We ran MACE-MPA-0 (machine-learned potential) on orthorhombic V-Rh compound VRh (Cmmm) (-0.75% [010] uniaxial strain) and found that its volume per atom is 13.6 Å3/atom. Experimentally, unstrained VRh (P4/mmm) has a volume of 13.58 Å³/atom (diffraction).
We ran rev-vdW-DF2 on SnGeO3 (P21/c) and found that its volume per atom is 17.5 Å3/atom.
When trigonal Cu-Al compound Cu$_{5}$Al$_{3}$ (P3m1) is calculated with PET-OMat-S (machine-learned potential), the volume per atom is 13.3 Å3/atom.
When CsCl-type ScIr is calculated with PBE, the volume per atom is 16.8 Å3/atom. When it is measured, the volume is 16.48 Å³/atom (diffraction).
We ran HSE06 on monoclinic Cu$_{2}$Mn$_{3}$O$_{8}$ (copper manganese oxide) (C2/m) and found that its volume per atom is 10.0 Å3/atom. As measured, it has a volume of 10.04 Å³/atom (diffraction).
When triclinic K$_{2}$LiNp$_{3}$S$_{8}$ (potassium lithium neptunium sulfide) (P1) is calculated with r2SCAN+rVV10, the volume per atom is 29.9 Å3/atom.
When monoclinic C$_{9}$H$_{7}$N$_{7}$ (Pc) is calculated with r2SCAN+rVV10, the volume per atom is 9.3 Å3/atom. Experiment gives C9H7N7 (Pc) a volume of 9.86 Å³/atom (153 K, diffraction).
We ran r2SCAN on orthorhombic K-Au-Sn compound K$_{3}$AuSn$_{4}$ (Pmmn) and found that its volume per atom is 36.3 Å3/atom.